[r2SCAN] V11W2 [R-3m]: ωp = 2.64 eV, root mean square (RMS) electron velocity on the Fermi surface = 2.54 ×10⁵ m/s, product of resistivity and mean free path = 20.7 ×10⁻¹⁶ Ω m², minimum unscreened plasma frequency = 2.42 eV, maximum plasma frequency = 2.74 eV, ρλ product along the best axis = 20.0 ×10⁻¹⁶ Ω m²
[r²SCAN+rVV10] C7H4BrF2NO [P2_12_12_1]: magnitude of the N quadrupole coupling constant = 3.58 MHz, highest N NQR frequency = 3.18 MHz, Vzz at the Br nucleus = 76.6 ×10²¹ V/m², Br quadrupolar asymmetry parameter ηQ = 0.11, magnitude of the Br quadrupole coupling constant = 571 MHz, highest Br NQR frequency = 286 MHz
[r2SCAN] Ba2PdIn3 [Cm]: L* = 76, CIELAB a* (+ red, − green) = 3, yellowness (b*) = 1, CIELAB chroma C* = 3
[r2SCAN] Pd5Zn3 [Cmmm], ε_biax = +3% in the (010) plane, all other strains zero: near-Fermi-level density of states (DOS, window half-width ≈ 0.2 eV) = 0.342 states/eV per atom, average in-plane normal stress (+ tensile, − compressive) = 8.981 GPa
[r2SCAN] InP (indium phosphide): bulk modulus B = 68 GPa [measured: bulk modulus = 71 GPa (from measured elastic constants)]
[r2SCAN] NaCaTlPb [F-43m]: density of states at the Fermi level = 0.016 per eV per atom
[r2SCAN] SrMgSn(PO4)2 [P-1], T = 300 K: median mean free path (MFP) of heat-conducting phonons = 13 nm, median heat-carrier speed = 2.2 km/s, median relaxation time of heat-carrying phonons = 5.1 ps
[r2SCAN] LaAu [Pnma]: elastic constant C11 = 87.5 GPa, elastic constant C12 = 53.4 GPa, elastic constant C13 = 63.1 GPa, elastic constant C22 = 101 GPa, elastic constant C23 = 64.7 GPa, elastic constant C33 = 96.7 GPa
[MACE-MPA-0 (machine-learned potential)] Cr3VCN [Imm2]: softest optical mode frequency at q = 0 (negative if unstable) = 129.9 cm⁻¹
[PBEsol] BiPtSe [P2_13]: resistivity ρ at 300 K = 43 μΩ cm
[PBEsol] Fe2Rh8Zn2SnPb3 [I4/mmm], uniaxially strained by -1.6% along [001]: strain averaged over the two transverse directions = 0.703 %
[r2SCAN] CmIr2 [Fd-3m]: theoretical band-gap energy (incl. SOC) = 0.00 eV
[HSE06] TiCrSe2 [P-31m] (remark: doubtful): theoretical bandgap energy = 0.0 eV
[PET-OMat-S (machine-learned potential)] Ba2FeO3 [Immm]: softest optical mode frequency at q = 0 (negative if unstable) = 86.74 cm⁻¹
[r2SCAN] Ba2Ag4O3 [Immm]: density = 7.56 g cm⁻³, E_hull (compound itself excluded from the hull) = 128 meV/atom, cohesive energy per atom = 3.91 eV per atom, density of states at the Fermi energy = 0.20 per eV per atom
[PET-MAD-S 1.6 (machine-learned potential)] ordered Zr1.5Ti0.5VGe2 [Amm2]: G_VRH = 80.93 GPa, Hill Young's modulus EH = 200.9 GPa, Hill-averaged Poisson ratio = 0.241, aggregate compressional wave velocity VP = 5.862 km/s, transverse sound velocity vt of the polycrystalline aggregate = 3.423 km/s, ΘD (elastic) = 438.2 K
[r2SCAN] CsBiS2 [R3m]: softest optical mode frequency at q = 0 (negative if unstable) = 36.13 cm⁻¹, mean electronic dielectric constant ε∞ = 6.949, isotropically averaged refractive index n(λ → ∞) = 2.636
[r2SCAN] CaPd3Ga5 [Cmcm]: Ca 3d PDOS at EF (states/eV/Ca atom) = 0.23, Pd 4d PDOS at EF (states/eV/Pd atom) = 0.16, Ga 4s PDOS at EF (states/eV/Ga atom) = 0.048, Ga 4p PDOS at EF (states/eV/Ga atom) = 0.29
[r2SCAN] PrYO2 [R-3m] (remark: doubtful: the cell isn't fully relaxed): heat of formation = -3.2 eV per atom
[r²SCAN with spin–orbit coupling] Hg2OCl [C2/c], electrons in the conduction band: Seebeck coefficient at 300 K and a carrier concentration of 1e+18 cm⁻³ = -613 μV K⁻¹, Seebeck coefficient at 300 K and a carrier concentration of 1e+19 cm⁻³ = -416 μV K⁻¹, Seebeck coefficient at 300 K and a carrier concentration of 1e+20 cm⁻³ = -223 μV K⁻¹, Seebeck coefficient at 300 K and a carrier concentration of 1e+21 cm⁻³ = -59 μV K⁻¹
[r2SCAN] Y3TiGa12 [P4/mmm]: density of states at the Fermi level = 0.40 per eV per atom
[SevenNet-l3i5+D3(BJ) (machine-learned potential)] LiSrAs [P6_3/mmc]: softest optical mode frequency at q = 0 (negative if unstable) = 60.66 cm⁻¹
[r2SCAN] Ti6Cr6Ge3SiSb2 [P21/m]: mean atomic volume = 16 Å^3/atom
[r²SCAN+rVV10] PbxGe1−xTe (x = 0.114) [Fm-3m], statistically disordered mixed crystal (remark: The cell didn't keep the structure that is given, since the atoms of one kind of site moved 0.17 Å together, so its values are those of a distorted form): mean bond length dav(Pb–Te) = 3.18 Å, mean bond length dav(Ge–Te) = 3.05 Å
[r2SCAN] BaCoGa6 [P4/mmm], Zn on the Ga site (Zn_Ga) (next to 5 Ga), x_Zn = 16.7% (remark: doubtful): cell length c = 8.229 Å
[r²SCAN+rVV10] Ag(001) on ZrO2(100) (polar orthorhombic hafnia structure) (remark: this method failed a lab check: a work of adhesion's change between two substrates): ideal work of separation = 0.69 J/m2, work of adhesion Wad (at most 2γ_metal) = 0.69 J/m2, θc = 118 degrees [measured: Ag on ZrO2: work of adhesion = 0.43 J/m² (liquid metal)]
[PBEsol] SnB2TiS6 [R-3], biaxial ε∥ = +0.5%, (0001) plane: softest optical mode frequency at q = 0 (negative if unstable) = 48.44 cm⁻¹
[r2SCAN] BaSnB12 [Fm-3m]: Vzz at the Ba nucleus = 0.00 ×10²¹ V/m², Vzz at the Sn nucleus = 0.00 ×10²¹ V/m², Vzz at the B nucleus = -1.13 ×10²¹ V/m², B quadrupolar asymmetry parameter ηQ = 0.10, magnitude of the B quadrupole coupling constant = 1.11 MHz, highest B NQR frequency = 0.554 MHz
[r²SCAN with HSE06 band edges] A-type dysprosium oxide, Dy interstitial (Dy_i) (remark: 4f levels left out): E(3+/2+) - E_VBM = 4.16 eV, E_CBM - E(3+/2+) = 1.59 eV, E(2+/+) - E_VBM = 4.48 eV, E_CBM - E(2+/+) = 1.26 eV, E(+/0) - E_VBM = 4.99 eV, E_CBM - E(+/0) = 0.76 eV
[r²SCAN with HSE06 band edges] orthorhombic iron diselenide, Sb on the Se site (Sb_Se), at the chemical potential limit most favorable to the defect: formation energy in the -1 charge state with the Fermi level at the valence band maximum = 2.44 eV
[r2SCAN] MgPd12Ag3 [P4/mmm]: ⟨V_Bader⟩(Mg) = 5.3 Å³, ⟨V_Bader⟩(Pd) = 16.3 Å³, ⟨V_Bader⟩(Ag) = 14.8 Å³
[r2SCAN] LaInS3 [Pnma]: distance to the convex hull = 20 meV/atom, cohesive energy per atom = 4.67 eV per atom, density = 5.23 g cm⁻³ [measured: LaInS3 (orthorhombic, Pbam): density = 4.71 g/cm³ (X-ray density)]